Computed values

formula  space group  case  method  remark  result  lab value
trigonal InGa3N2As2  #156  -  r2SCAN  -  softest optical mode frequency at q = 0 (negative if unstable) 34.70 1/cm  -
triclinic Ba2Co(SO3)3  #2  -  r²SCAN+U  -  calculated minimum vertical gap between the valence and conduction bands 3.15 eV  -
triclinic AgGaI3Br  #1  -  r²SCAN+rVV10  -  mean Bader charge on silver atoms 0.37 e; mean Bader charge on gallium atoms 1.13 e; mean Bader charge on iodine atoms -0.33 e; mean Bader charge on bromine atoms -0.50 e  -
wurtzite aluminum nitride  -  pair made of substitutional C on the N site and substitutional Hf on the Al site (C(N)–Hf(Al))  r2SCAN  -  binding energy of the complex for C(N)^0 + Hf(Al)^+1 → (C(N)–Hf(Al))^+1 (positive means attraction) 0.33 eV; binding energy of the complex for C(N)^-1 + Hf(Al)^+1 → (C(N)–Hf(Al))^0 (positive means attraction) 0.98 eV; binding energy of the complex for C(N)^-1 + Hf(Al)^0 → (C(N)–Hf(Al))^-1 (positive means attraction) 0.33 eV  -
rhombohedral Li4Sn3O8  #166  -  r2SCAN  -  Li–O nearest-neighbor distance 1.88 Å; Sn–O nearest-neighbor distance 2.07 Å  -
orthorhombic Ti3NbC3  #63  -  MACE-MPA-0 (machine-learned potential)  -  average volume per atom 11.7 Å^3/atom  -
monoclinic BaAs2S4  #9  -  r²SCAN+rVV10 shifted to the HSE06 gap  -  long-wavelength limit of the optical refractive index n∞ 2.50; ε_inf 6.25; real refractive index (589 nm) 2.70; long-wavelength birefringence 0.251; birefringence value (Δn) at λ = 589 nm 0.323; νd 8.6  -
gahnite (zinc aluminate)  -  substitutional Mn on the Zn site (Mn(Zn)), in the growth environment that most promotes this defect  r²SCAN with HSE06 band edges  -  E_form at the VBM (q = +3) -3.58 eV; E_form at the VBM (q = +2) -3.08 eV; E_form at the VBM (q = +1) -2.09 eV  -
trigonal Rb3Sb2Br9  #164  -  vdW-DF2  -  unit-cell parameter a 7.995 Å; c 9.944 Å  a = 7.939, c = 9.718 Å (diffraction)
monoclinic niobium oxytriiodide (NbOI3)  #5  -  r²SCAN+rVV10  -  single-crystal elastic constant C11 24.6 GPa; single-crystal elastic constant C12 4.9 GPa; single-crystal elastic constant C13 5.6 GPa; single-crystal elastic constant C22 69.0 GPa; single-crystal elastic constant C23 9.7 GPa; single-crystal elastic constant C33 37.4 GPa  -
orthorhombic LaPO  #63  -  r2SCAN  -  Vzz(O) 0.81 ×10²¹ V/m²; ηQ(O) 0.25; O quadrupolar coupling magnitude 0.502 MHz; highest ν_NQR(O) 0.149 MHz  -
NiCoV4O12  P1  -  r²SCAN+U  -  energy above the convex hull 0.0 meV per atom; theoretical density 3.58 g/cm3  -
hexagonal Dy3Co11B4  #191  -  r2SCAN  4f moments left out  volume scaling exponent of the magnetic moment 1.28; B 183 GPa  -
tetragonal LiCuIn2Se4  #82  -  r²SCAN+rVV10  -  average Bader volume of Li 3.7 Å^3; average Bader volume of Cu 15.6 Å^3; average Bader volume of In 21.1 Å^3; average Bader volume of Se 34.5 Å^3  -
monoclinic Sr2Bi2O2Se3  #12  substitutional Ni on the Bi site (Ni(Bi))  r²SCAN with HSE06 band edges  further charges may be stable  zero-phonon line for hole capture in charge state -2 1.33 eV; reorganisation energy λ for hole capture by a centre of charge -2 0.97 eV; mean phonon energy ħω for hole capture at q = -2 23 meV; lower limit of the Huang-Rhys parameter for hole capture at q = -2 41.6; classical hole capture barrier from the configuration coordinate diagram (initial charge -2) 0.03 eV  -
monoclinic Cs2BrClF4  #10  -  PET-MAD-S 1.6 (machine-learned potential)  -  polycrystalline shear modulus in the Voigt-Reuss-Hill approximation 6.56 GPa; aggregate Young's modulus Y (VRH) 16.95 GPa; highest Γ-point phonon frequency of the simulation cell 465.6 1/cm; energy of mixing ΔE_mix (reference states: CsClF2 and CsBrF2, both in space group Pnnm) 1.590 meV per atom; Poisson's ratio from the Hill-averaged bulk and shear moduli 0.292; longitudinal wave speed cL in a polycrystal 2.532 km/s  -
rhombohedral silver bismuth selenide  -  P = 1.5 GPa  LDA  -  strong-absorption onset (α = 10 μm⁻¹) 1.234 eV; reflectance at 589 nm 66.58 %; real refractive index (589 nm) 5.985; imaginary refractive index (589 nm) 4.780; real refractive index (193 nm) 1.079; imaginary refractive index (193 nm) 1.449  -
orthorhombic AgAuP4  #65  -  r2SCAN  -  formation enthalpy -0.04 eV per atom  -
trigonal BaRhO6I  #149  -  LDA  -  orientationally averaged electronic relative permittivity εr,∞ 5.076; direction-averaged n(0) 2.253; Δn (ne − no) -0.575  -
monoclinic Sr8RhPd2  #12  -  r²SCAN+rVV10  -  Vzz(Rh) 2.14 ×10²¹ V/m²; ηQ(Rh) 0.56; Vzz(Pd) 6.25 ×10²¹ V/m²; ηQ(Pd) 0.55; Pd quadrupolar coupling magnitude 99.7 MHz; highest ν_NQR(Pd) 28.4 MHz  -
tetragonal La2Co2O3Se2  #139  (103)-oriented surface  r2SCAN  -  surface formation energy 0.78 J/m2  -
Fm-3m CaF2(110) on Cmcm AgCuS(010), fit 2  -  -  r²SCAN+rVV10  -  interfacial work of separation 0.265 J/m2; shortest nearest-neighbor distance across the interface 2.86 Å; interface dipole Δ -0.235 eV  -
orthorhombic TiSiGe  #43  -  AM05  -  electronic DOS in a window of about ±0.4 eV centered on the Fermi energy 0.367 states/eV per atom  -
monoclinic LiSr2InB4O10  #14  -  r2SCAN  -  formation enthalpy -2.72 eV per atom  -
cubic Tl3InF6  #225  -  r²SCAN shifted to the HSE06 gap  -  long-wavelength limit of the optical refractive index n∞ 1.78; ε_inf 3.17; real refractive index (589 nm) 1.83; νd 21; photon energy hν at the 1 per micron onset of direct absorption 3.68 eV; calculated E_onset − Eg 0.03 eV  refractive index = 1.746 (cubic, single crystal, at 589 nm)
cubic ZnSc2S4  #227  (111)-oriented surface, terminated by a half layer of Sc, with Zn beneath  r2SCAN  -  tensile surface stress τ averaged over in-plane directions -0.4 N/m  -
tetragonal LuAgS2  #109  P = 1.5 GPa  DD-r²SCANH  -  calculated band gap 2.23 eV  -
tetragonal Sc4HfRu  #123  -  r2SCAN  -  average Bader volume of Sc 15.5 Å^3; average Bader volume of Hf 38.4 Å^3; average Bader volume of Ru 31.3 Å^3  -
cubic ZnNiO2  #227  -  r²SCAN+U  -  G 85 GPa; E 225 GPa  -
tetragonal ScZr2Ni9  #123  -  r2SCAN  -  plasma frequency ωp 3.28 eV; rms band velocity at the Fermi level 3.51 ×10⁵ m/s; ρ·λ 24.5 ×10⁻¹⁶ Ω m²; minimum plasma frequency 3.04 eV; maximum plasma frequency 3.39 eV; resistivity × MFP along the best axis 23.8 ×10⁻¹⁶ Ω m²  -
monoclinic Co2Rh2Pt  #12  -  r2SCAN  -  average volume per atom 13.2 Å^3/atom  -
amorphous SnO2  -  Ti on Sn's site, mean over sites  r2SCAN  the same calculation in HSE06 failed its lab check; a learned potential made the glass  (+1/0) charge transition level above the VBM 0.19 eV  -